Calculated properties

yttrium chloride in P6₃/m, no. 176 by vdW-DF-cx → density ρ 3.52 g/cm3; vs measured: YCl3 (monoclinic, C2/m): density = 2.61 g/cm³ (298 K, X-ray density)
CsKSe in Pnma by PBE → density ρ 3.47 g/cm3, cohesive energy Ec 2.50 eV atom⁻¹
U₂Sc in P6/mmm, no. 191 by r2SCAN → density ρ 13.80 g/cm3, formation energy with respect to competing phases 186 meV atom⁻¹, cohesive energy Ec 4.80 eV atom⁻¹, density of states at the Fermi level 1.24 per eV per atom
CaRhF₆ in R3̄, no. 148 by r2SCAN → density ρ 3.66 g/cm3, cohesive energy Ec 4.27 eV atom⁻¹
Cs3CuI2F3 in P-1 by r2SCAN → density ρ 4.10 g/cm3, formation energy with respect to competing phases 47 meV atom⁻¹, cohesive energy Ec 3.28 eV atom⁻¹
HfCuSiP in P4/nmm, no. 129 by r2SCAN → density ρ 8.39 g/cm3, formation energy with respect to competing phases 35 meV atom⁻¹, cohesive energy Ec 5.29 eV atom⁻¹, density of states at the Fermi level 0.14 per eV per atom
RbScS₂ in R3̄m, no. 166 by PBEsol → density ρ 3.442 g/cm3, mean nearest-neighbor separation 2.753 Å, cell parameter a 3.805 Å, c-axis length 22.45 Å, mean Sc-site bond distance (CN = 6) 2.596 Å; vs measured: a = 3.83, c = 22.656 Å (293 K, diffraction)
antifluorite rubidium oxide in Fm3̄m, no. 225 by r2SCAN+rVV10 → density ρ 4.14 g/cm3, formation energy with respect to competing phases -153 meV atom⁻¹, cohesive energy Ec 2.63 eV atom⁻¹; vs measured: density = 4 g/cm³, cohesive energy = 2.58 eV per atom (heats of formation)
ZnAl₂Ir₂O₇ in R3m, no. 160 by r2SCAN → density ρ 8.30 g/cm3, formation energy with respect to competing phases 148 meV atom⁻¹, cohesive energy Ec 5.46 eV atom⁻¹
boron disulfide in P2₁/c, no. 14 by r2SCAN → density ρ 1.88 g/cm3, formation energy with respect to competing phases -48 meV atom⁻¹, cohesive energy Ec 4.49 eV atom⁻¹; vs measured: BS2 (phase not stated): density = 1.96 g/cm³
LiMn₂NS in P4/mmm, no. 123 by r2SCAN → density ρ 4.11 g/cm3, cohesive energy Ec 3.96 eV atom⁻¹
iron(III) selenide in Imm2, no. 44 by r2SCAN → density ρ 4.74 g/cm3, cohesive energy Ec 3.69 eV atom⁻¹
Gd₂FeIr₃ in R3̄m, no. 166 by PBE → density ρ 14.70 g/cm3, formation energy with respect to competing phases -41 meV atom⁻¹, cohesive energy Ec 6.40 eV atom⁻¹, density of states at the Fermi level 0.77 per eV per atom
MnFe3Si2 in P-3m1 by PBE → density ρ 7.16 g/cm3, formation energy with respect to competing phases -14 meV atom⁻¹, cohesive energy Ec 5.03 eV atom⁻¹, density of states at the Fermi level 0.52 per eV per atom
cesium tetrachlorocadmate in Fd3̄m, no. 227 by PBE → density ρ 3.02 g/cm3, formation energy with respect to competing phases 56 meV atom⁻¹, cohesive energy Ec 2.76 eV atom⁻¹
ThMn₂SiAs₄ in I4̄2m, no. 121 by r2SCAN → density ρ 6.35 g/cm3, formation energy with respect to competing phases 108 meV atom⁻¹, cohesive energy Ec 4.16 eV atom⁻¹
Na₃VSe₄ in P4̄2₁c, no. 114 by PBE → density ρ 3.54 g/cm3, formation energy with respect to competing phases -34 meV atom⁻¹, cohesive energy Ec 3.30 eV atom⁻¹
Li₂FeInO₄ in Pmm2, no. 25 by r2SCAN → density ρ 4.43 g/cm3, cohesive energy Ec 4.56 eV atom⁻¹
TiTaGe₂ in R3̄m, no. 166 by PBEsol → density ρ 9.061 g/cm3, mean nearest-neighbor separation 2.567 Å, cell parameter a 3.635 Å, c-axis length 17.98 Å, mean Ge-site bond distance (CN = 6) 2.578 Å
YGeB in I4₁md, no. 109 by r2SCAN → density ρ 6.05 g/cm3, formation energy with respect to competing phases 250 meV atom⁻¹, cohesive energy Ec 5.26 eV atom⁻¹, density of states at the Fermi level 0.15 per eV per atom
Lu₂ZrO₃F₄ in Aem2, no. 39 by r2SCAN → density ρ 8.18 g/cm3, formation energy with respect to competing phases 22 meV atom⁻¹, cohesive energy Ec 6.75 eV atom⁻¹
Ni(NH₃)₂Br₂ in Cm, no. 8 by r2SCAN+rVV10 → density ρ 3.16 g/cm3, formation energy with respect to competing phases 45 meV atom⁻¹, cohesive energy Ec 3.38 eV atom⁻¹
SmRhBi in Pnma, no. 62 by PBE → density ρ 10.86 g/cm3, formation energy with respect to competing phases 17 meV atom⁻¹, density of states at the Fermi level 0.65 per eV per atom
LiYRh₄ in R3̄m, no. 166 by r2SCAN → density ρ 8.50 g/cm3, formation energy with respect to competing phases 43 meV atom⁻¹, cohesive energy Ec 5.00 eV atom⁻¹, density of states at the Fermi level 0.96 per eV per atom